First-principles data

MnO₁₂P₄ [P2₁, monoclinic] was studied in hybrid DFT (HSE06), where its calculated least direct gap equals 2.69 eV.
Cu2ZnSiTe2Se2 [C2] was studied in hybrid DFT (HSE06), where its calculated least direct gap equals 1.36 eV, its calculated band gap with spin-orbit coupling equals 1.21 eV and its calculated least direct gap with spin-orbit coupling equals 1.21 eV.
Within DFT (r2SCAN), Ba2OsO6 [Fm-3m] is found to have a calculated least direct gap of 1.42 eV and a calculated band gap with spin-orbit coupling of 1.34 eV.
BaCa₄Se₅ [C2/m, monoclinic] was studied in hybrid DFT (HSE06), where its calculated least direct gap equals 3.40 eV, its calculated band gap with spin-orbit coupling equals 2.70 eV and its calculated least direct gap with spin-orbit coupling equals 3.30 eV.
lithium iridate [C2/c, monoclinic] was studied in hybrid DFT (HSE06), where its calculated least direct gap equals 1.72 eV and its calculated band gap with spin-orbit coupling equals 1.55 eV. In the lab, Li2IrO3 (C2/m) shows a band gap of 0.34 eV (optical conductivity onset).
Cd₂HgSe₃ [Fdd2, orthorhombic] was studied in r2SCANh, where its calculated least direct gap equals 0.94 eV, its calculated band gap with spin-orbit coupling equals 0.82 eV, its density equals 6.35 g/cm³ and its energy above competing phases equals 4 meV/atom.
Cr₂MnSe₆Ti [R3, rhombohedral] was studied in hybrid DFT (HSE06), where its calculated least direct gap equals 0.84 eV.
Within hybrid DFT (HSE06), Cl₆Cu₂Mn [P2₁/c, monoclinic] is found to have a calculated least direct gap of 1.62 eV.
InNa₅O₄ [Pbca, orthorhombic] was studied in hybrid DFT (HSE06), where its calculated least direct gap equals 3.25 eV and its calculated band gap with spin-orbit coupling equals 3.25 eV.
Ca3MgSe4 [P4/mmm] was studied in hybrid DFT (HSE06), where its calculated least direct gap equals 2.95 eV.
BiCaFeO₅ [P2₁/c, monoclinic] was studied in hybrid DFT (HSE06), where its calculated least direct gap equals 2.27 eV and its calculated band gap with spin-orbit coupling equals 2.26 eV.
In₂SeSn [I4̄2d, tetragonal] was studied in hybrid DFT (HSE06), where its calculated least direct gap equals 0.13 eV and its calculated band gap with spin-orbit coupling equals 0.00 eV.
phenacite-type germanium nitride was studied in hybrid DFT (HSE06), where its calculated least direct gap equals 3.70 eV.
Br₂I₄Rb₂Ti [C2/m, monoclinic] was studied in hybrid DFT (HSE06), where its calculated least direct gap equals 1.94 eV, its calculated band gap with spin-orbit coupling equals 1.74 eV and its calculated least direct gap with spin-orbit coupling equals 1.76 eV.
Within hybrid DFT (HSE06), stannous fluoroborate [C2/m, monoclinic] is found to have a calculated least direct gap of 6.69 eV, a calculated band gap with spin-orbit coupling of 6.26 eV and a calculated least direct gap with spin-orbit coupling of 6.62 eV.
Within hybrid DFT (HSE06), LaHTe [P-6m2] is found to have a calculated least direct gap of 2.89 eV, a calculated band gap with spin-orbit coupling of 2.33 eV and a calculated least direct gap with spin-orbit coupling of 2.68 eV.
CuHgO₄Pt [Imma, orthorhombic] was studied in hybrid DFT (HSE06), where its calculated least direct gap equals 2.07 eV and its calculated band gap with spin-orbit coupling equals 1.87 eV.
Within hybrid DFT (HSE06), barium zincate [Pna2₁, orthorhombic] is found to have a calculated least direct gap of 3.82 eV and a calculated band gap with spin-orbit coupling of 3.76 eV.
Within hybrid DFT (HSE06), CaF₆FeRb₂ [I4/mmm, tetragonal] is found to have a calculated least direct gap of 4.17 eV.
Within r2SCAN+U, CoCrF5 [Immm] is found to have a calculated least direct gap of 3.56 eV.
C₆H₂₀N₄Si [P1̄, triclinic] was studied in r2SCAN+rVV10, where its calculated least direct gap equals 4.23 eV.
Within hybrid DFT (HSE06), BaCaHgTe₃ [Cmcm, orthorhombic] is found to have a calculated least direct gap of 1.62 eV and a calculated band gap with spin-orbit coupling of 1.34 eV.
AsCaCo₆Hf₆PtSb₇Ti [R3m, rhombohedral] was studied in hybrid DFT (HSE06), where its calculated least direct gap equals 1.44 eV.
Al₄BaCaO₁₆Si₄ [P3̄, trigonal] was studied in hybrid DFT (HSE06), where its calculated least direct gap equals 6.63 eV.